Simulation summary

| compound | symmetry | case | functional | remark | result | lab value |
|---|---|---|---|---|---|---|
| V4O7 | P-1 | (001) surface, ending in O over VO | r²SCAN | - | moment within spheres of topmost atoms (V) 1.26 μB | - |
| Bi2CdS4 | C2/m | - | RPBE | - | lattice constant a 13.628 Å; lattice constant b 4.089 Å; lattice constant c 15.852 Å; cell angle β 115.85 degrees | a = 13.12, b = 3.986, c = 14.623 Å (single crystal, 296.2 K, single-crystal X-ray diffraction, on the paper's own axes) |
| LiCaGa4 | P-6m2 | - | r²SCAN | - | formation energy -0.45 eV/atom | - |
| Nd3ReO7 | Cmcm | (110) surface, O-terminated, with O and Nd beneath, from the bulk band edges | r²SCAN | 4f levels left out | surface ionization energy 2.63 eV | - |
| V2Pt2S6TeSe | Cm | - | HSE06+D3(BJ) | - | volume 18.3 Å³/atom | - |
| RbZrP2Se7 | C2 | - | r²SCAN+rVV10 | - | states at the Fermi level per eV per atom of its element (Zr 4d) 0.32; states at the Fermi level per eV per atom of its element (P 3p) 0.019; states at the Fermi level per eV per atom of its element (Se 4p) 0.061 | - |
| Zr4Ir3Pd | Pm | - | r²SCAN | - | colour CIELAB (L*) 76; colour CIELAB (a*) 1; colour CIELAB (b*) -2; colour CIELAB (C*) 2 | - |
| HoTl3 | Pm-3m | (100) surface, HoTl-terminated, with 2 Tl beneath | r²SCAN | - | work function 3.54 eV | - |
| CoPtSi4 | R-3m | - | r²SCAN | - | states at the Fermi level per eV per atom of its element (Co 3d) 0.19; states at the Fermi level per eV per atom of its element (Pt 5d) 0.083; states at the Fermi level per eV per atom of its element (Si 3p) 0.13 | - |
| LiLu2AgMg8S12 | F222 | - | r²SCAN | - | magnetic moment 0.00 μB/atom | - |
| Ca2Pt3Si | R-3m | - | r²SCAN | - | calculated band gap 0.00 eV | - |
| Li6Sb2S7 | C2/m | - | r²SCAN | - | field gradient Vzz (Sb) -9.13 ×10²¹ V/m²; field gradient's asymmetry (Sb) 0.21; quadrupole coupling size (Sb) 120 MHz; highest NQR line (Sb) 35.7 MHz | - |
| BaRhIrB2 | I-4m2 | - | r²SCAN | - | field gradient Vzz (B) 1.19 ×10²¹ V/m²; field gradient's asymmetry (B) 0.39; quadrupole coupling size (B) 1.17 MHz; highest NQR line (B) 0.600 MHz | - |
| BaCoN3 | C2/m | - | r²SCAN | - | electron mass (at 6° from a) 2.7 m_e; electron mass (along b) 4.6 m_e; electron mass (at 6° from the normal to the ab plane) 19 m_e | - |
| amorphous (Si0.34Ti0.07Te0.59)O2 | - | - | r²SCAN+rVV10 | a learned potential made the glass | electronic dielectric constant 3.71; static dielectric constant 14.3 | - |
| TlAgMoCl6 | P21 | - | r²SCAN+U+rVV10 | - | energy above hull 54 meV/atom; density 4.47 g/cm³; formation energy with spin-orbit coupling -0.978 eV/atom | - |
| CaCo2O4 | Pnma | interstitial H | r²SCAN with HSE06 band edges | - | transition level above valence band (+1/0) 2.09 eV; transition level below conduction band (+1/0) 1.47 eV | - |
| Mg2MnCr3S8 | R-3m | - | r²SCAN | - | formation energy -1.20 eV/atom | - |
| NaHCl2 | Pnnm | - | r²SCAN+D3(BJ)-ATM | - | mean electronic relative permittivity 2.464; long-wavelength refractive index (mean over directions) 1.570 | - |
| Pd2Zn4GaAl | P-6m2 | - | r²SCAN | - | formation energy -0.38 eV/atom | - |
| anhydrous lithium hydroxide (LiOH) | P4/nmm | - | r²SCAN | - | lattice constant a 3.510 Å; lattice constant c 4.280 Å | a = 3.56, c = 4.34 Å (tetragonal) |
| Ba2Bi2O7 | Imma | - | r²SCAN | - | electron density of states mass 0.34 m_e; effective density of conduction states at 300 K 4.9e+18 per cm³; distance to the next conduction band 2.38 eV; hole mass 2.2 m_e; hole density of states mass 4.9 m_e; effective density of valence states at 300 K 2.7e+20 per cm³ | - |
| SmRh2Ge2 | I4/mmm | - | r²SCAN | - | absorption of a small sphere in water (400 to 700 nm) 19 μm²/μm³; absorption of a small sphere in water (700 to 1350 nm) 5.7 μm²/μm³ | - |
| zinc-blende CdTe | F-43m | interstitial Cd | DD-RSH-CAM | further charges may be stable | zero phonon line (hole capture at charge +1) 1.61 eV; relaxation energy (hole capture at charge +1) 0.62 eV; emission peak if radiative (hole capture at charge +1) 0.99 eV; emission width at 300 K (hole capture at charge +1) 0.43 eV | - |
| CdAlSbTe | R3m | - | r²SCAN+rVV10 and r²SCAN | - | largest shear thickness coupling k2 0.0 %; largest clamped film e31f 0.03 C/m²; largest harvesting figure 0 GPa | - |
| bcc Nb(110)/sillenite Bi12SiO20(110) interface | - | - | r²SCAN+rVV10 | - | shortest distance across 1.98 Å; interface dipole 0.808 eV | - |
| Mg2C | Fm-3m | Er on Mg's site, in the growth that favours it most | r²SCAN with HSE06 band edges | - | formation energy with Fermi level at valence band top (charge +1) -0.14 eV; formation energy with Fermi level at valence band top (charge 0) 1.25 eV | - |
| C9H6FeO8 | P-1 | - | r²SCAN+rVV10 | - | bulk over shear modulus 2.04; longitudinal sound speed 3.32 km/s; transverse sound speed 1.81 km/s; mean sound speed 2.02 km/s; Debye temperature 268 K; minimum lattice thermal conductivity 0.77 W/(m K) | - |
| magnesium ditelluride (MgTe2) | Pnnm | - | r²SCAN+rVV10 | - | bulk modulus 42 GPa | - |
| Y2AuTe | Cmcm | - | r²SCAN+rVV10 | - | states at the Fermi level per eV per atom of its element (Y 4d) 0.67; states at the Fermi level per eV per atom of its element (Au 5d) 0.057; states at the Fermi level per eV per atom of its element (Te 5s) 0.007; states at the Fermi level per eV per atom of its element (Te 5p) 0.073 | - |
| MgHgSe2 | Cm | - | HSE03 | - | calculated band gap 1.30 eV | - |
| AgIn3As2S2 | P-4m2 | at 1.5 GPa | r²SCAN | - | calculated band gap 0.25 eV | - |